First-principles data

We ran r2SCAN+rVV10 on ReIr3 (space group P63/mmc) (remark: doubtful: it includes the strain energy of another functional's geometry) and found that its E<sub>f</sub> is -0.14 eV atom⁻¹. We ran r2SCAN+SOC on LaRu2SiAs (space group I4mm) and found that its E<sub>f</sub> is -0.95 eV atom⁻¹. When Fe<sub>7</sub>Co (space group Immm) is calculated with r²SCAN, the E<sub>f</sub> is -0.07 eV atom⁻¹. We ran r2SCAN+D3(BJ)+SOC on Ag2AlF5 (space group Immm) (remark: doubtful: it includes the strain energy of another functional's geometry) and found that its E<sub>f</sub> is -2.52 eV atom⁻¹. We ran HSE on VNb<sub>2</sub>Mo<sub>4</sub> (space group R3m) and found that its E<sub>f</sub> is 0.32 eV atom⁻¹. When Hf<sub>2</sub>Ni (space group I4/mcm) is calculated with r²SCAN, the E<sub>f</sub> is -0.32 eV atom⁻¹. When antiperovskite Rb<sub>3</sub>AuO is calculated with r²SCAN, the E<sub>f</sub> is -0.75 eV atom⁻¹. When BaAuN (space group C2/m) is calculated with r2SCAN+rVV10, the E<sub>f</sub> is -0.69 eV atom⁻¹. We ran r²SCAN on CaCoC (space group P2<sub>1</sub>/c) and found that its E<sub>f</sub> is -0.12 eV atom⁻¹. When C<sub>13</sub>H<sub>17</sub>NO<sub>4</sub> (space group P-1) is calculated with r2SCAN+rVV10, the E<sub>f</sub> is -0.33 eV atom⁻¹. We ran GGA-PBEsol on Sr<sub>2</sub>In<sub>6</sub>Cd (space group P-3m1) and found that its E<sub>f</sub> is -0.35 eV atom⁻¹. When YSc<sub>2</sub>AlS<sub>6</sub> (space group R3) is calculated with r²SCAN, the E<sub>f</sub> is -1.93 eV atom⁻¹. When Na3Mg2US6 (space group C2/m) is calculated with r²SCAN, the E<sub>f</sub> is -1.64 eV atom⁻¹. When Sn<sub>4</sub>SSe<sub>2</sub>Te (space group C2/m) is calculated with WC (remark: doubtful: it includes the strain energy of another functional's geometry), the E<sub>f</sub> is -0.39 eV atom⁻¹. We ran r2SCAN+U on TmCrTeO<sub>6</sub> (space group P-31c) and found that its E<sub>f</sub> is -2.44 eV atom⁻¹. We ran MACE-MPA-0+D3(BJ) (machine-learned potential) on MgSnO3 (space group Imma) and found that its E<sub>f</sub> is -2.24 eV atom⁻¹. We ran HSE on Co<sub>2</sub>NbSi<sub>3</sub> (space group P-4m2) and found that its E<sub>f</sub> is -0.32 eV atom⁻¹. When BiPtScO<sub>6</sub> (space group P4<sub>2</sub>nm) is calculated with r²SCAN, the E<sub>f</sub> is -1.63 eV atom⁻¹. We ran r²SCAN on Y<sub>4</sub>Ir<sub>7</sub>Ga<sub>6</sub> (space group Im-3m) and found that its E<sub>f</sub> is -0.84 eV atom⁻¹. When rock-salt AgBr (space group Fm-3m) is calculated with revPBE+D3, the E<sub>f</sub> is -0.27 eV atom⁻¹. When AgBr (Fm-3m) is measured, the formation enthalpy is -100.37 kJ/mol, or -0.52013 eV/atom (298 K). When Ba<sub>7</sub>Ti<sub>2</sub>Nb<sub>4</sub>O<sub>21</sub> (space group R-3m) is calculated with r²SCAN, the E<sub>f</sub> is -3.27 eV atom⁻¹. When Cd<sub>3</sub>GeN (space group Pm-3m) is calculated with HSE (remark: doubtful: it includes the strain energy of another functional's geometry), the E<sub>f</sub> is 0.60 eV atom⁻¹. When AgCl₆Cs₂In double perovskite (space group Fm-3m) is calculated with BEEF-vdW, the E<sub>f</sub> is -1.56 eV atom⁻¹. When alpha-Ta2C (space group P-3m1) is calculated with r²SCAN, the E<sub>f</sub> is -0.69 eV atom⁻¹. When it is measured, the formation enthalpy is -200 kJ/mol (derived from data at 1,740 to 1,900 K, at 298 K, from equilibrium pressures of CO).